{"compound": "2H-SiC", "space_group": "P6_3mc", "system": "-4.5% uniaxial strain along [0001], other dimensions held", "method": "Vashishta (force field)", "energy relative to the unstrained structure [meV atom⁻¹]": 24.09, "axial stress under uniaxial loading (tensile positive) [GPa]": -15.85}
{"compound": "YFeCd5", "space_group": "P4/mmm", "method": "PBEsol+DMFT", "remark": "not the ground state", "largest lasting magnetic moment of any d shell in the paramagnetic regime [Bohr magnetons]": 2.165, "largest instantaneous d-shell magnetic moment [Bohr magnetons]": 2.392}
{"compound": "SrMnSb2", "space_group": "P4/nmm", "method": "r²SCAN", "maximum atom-resolved spin moment [Bohr magnetons]": 4.261, "expt.": "SrMnSb2 (orthorhombic Pnma): ordered moment = 4 μB (single crystal, for Mn, 80 K, single-crystal neutron diffraction)"}
{"compound": "CoMnP2O7", "space_group": "P1", "system": "at 300 K", "method": "r²SCAN+U", "third-order force as a percentage of the second-order force for classical thermal displacements": 13, "100 × κ_C/(κ_P + κ_C)": 25}
{"compound": "K3Ag3SbAs", "space_group": "R3m", "system": "at 1.5 GPa", "method": "PET-OMat-S (machine-learned potential)", "V/N [Å³ per atom]": 28.7}
{"compound": "NaCdBi", "space_group": "F-43m", "method": "PET-MAD-S 1.6 (machine-learned potential)", "isotropic shear modulus μ (Hill approximation) [GPa]": 16.97, "VRH-averaged elastic modulus E [GPa]": 43.45, "stiffness matrix element C11 [GPa]": 52.11, "stiffness matrix element C12 [GPa]": 23.40, "stiffness matrix element C44 [GPa]": 18.98, "VRH Poisson's ratio": 0.280}
{"compound": "GaAl3P2Bi2", "space_group": "R3m", "method": "HSE03", "calculated energy gap [eV]": 0.00}
{"compound": "LiSbS2", "space_group": "P-3m1", "method": "HSE06", "calculated energy gap [eV]": 1.51}
{"compound": "Ir5Al", "space_group": "Cmmm", "method": "r²SCAN", "mean net atomic charge of Ir from Bader analysis [e]": -0.45, "mean net atomic charge of Al from Bader analysis [e]": 2.27}
{"compound": "PdAgAuAl", "space_group": "P4mm", "method": "r²SCAN", "unscreened plasma frequency [eV]": 7.21, "rms band velocity at the Fermi level [×10⁵ m/s]": 10.6, "product of resistivity and mean free path [×10⁻¹⁶ Ω m²]": 10.4, "minimum plasma energy ħω_p [eV]": 7.08, "maximum Drude plasma frequency [eV]": 7.47, "resistivity–mean free path product along the best axis [×10⁻¹⁶ Ω m²]": 10.2}
{"compound": "SrIrIn2Ga2", "space_group": "Pmma", "method": "r²SCAN", "DOS at E_F [per eV per atom]": 0.23}
{"compound": "NaInO2", "space_group": "R-3m", "method": "HSE06", "calculated energy gap [eV]": 3.59, "expt.": "band gap = 3.9 eV (powder)"}
{"compound": "Au3AgIn3Bi2", "space_group": "C222_1", "method": "SevenNet-0 (machine-learned potential)", "V/N [Å³ per atom]": 26.2}
{"compound": "La3ZnGaSe7", "space_group": "P6_3", "system": "vacant lanthanum site", "method": "HSE06", "remark": "further charges may be stable", "(+/-) defect level above the top of the valence band [eV]": 0.73, "(+/-) defect level below the bottom of the conduction band [eV]": 1.72, "(-/3-) defect level above the top of the valence band [eV]": 0.83, "(-/3-) defect level below the bottom of the conduction band [eV]": 1.63}
{"compound": "C9H14O5", "space_group": "P2_1", "method": "r²SCAN+rVV10", "m*_h,b [m_0]": 19, "effective mass of holes in a direction inclined at 2° to [10−1] [m_0]": 20}
{"compound": "Ca2NiPdZn", "space_group": "Imm2", "method": "r²SCAN", "Ca 3d PDOS at E_F (states/eV/Ca atom)": 0.33, "Ni 3d PDOS at E_F (states/eV/Ni atom)": 0.39, "Pd 4d PDOS at E_F (states/eV/Pd atom)": 0.11, "Zn 3d PDOS at E_F (states/eV/Zn atom)": 0.010}